Computed values

Crystal & Symmetry & Case & Theory & Atomic volume [Å³/atom] & measured \\
\hline
KGaMo2O8 & P-3 & - & r2SCAN & 16 & - \\
tetragonal bismuth(III) oxybromide & P4/nmm, no. 129 & - & vdW-DF3-opt2 & 21 & volume = 20.64 Å³/atom (diffraction) \\
MgTi3N & Pm-3m & - & PBE & 15 & - \\
Fe$_{2}$NiP & I$\bar{4}$, no. 82 & - & PBE & 11 & - \\
alpha-LiGaO2 & R-3m & - & HSE06 & 9 & LiGaO2 (Pna21): volume = 10.75 Å³/atom (diffraction) \\
BiMoO4(IO3) & P3 & - & vdW-DF-cx & 16 & - \\
Fe$_{3}$PtB$_{4}$ & Pm, no. 6 & - & PBEsol & 8 & - \\
zincite (zinc monoxide) & - & at 5 GPa & PBEsol & 11 & ZnO (P63mc) at ambient pressure: volume = 11.80 Å³/atom (diffraction) \\
cadmium polonide & F$\bar{4}$3m, no. 216 & - & r2SCAN+rVV10 & 38 & volume = 37.01 Å³/atom (diffraction) \\
CsK2Cu3P2 & R-3m & - & r2SCAN & 25 & - \\
ScNiO$_{3}$ & P4mm, no. 99 & at 4.5 GPa & PBEsol & 10 & - \\
Na3Cd2TaO6 & C2/m & - & r2SCAN & 13 & - \\
CsCl-type TaMo & - & 1 + 1 superlattice & PBEsol & 16 & - \\
SrGa2I4 & Cmmm & - & r2SCAN+rVV10 & 39 & - \\
Ba$_{2}$ScOsO$_{6}$ & Cmcm, no. 63 & - & r2SCAN & 14 & - \\
NbIr & P4/mmm, no. 123 & - & PBE & 16 & volume = 15.68 Å³/atom (diffraction) \\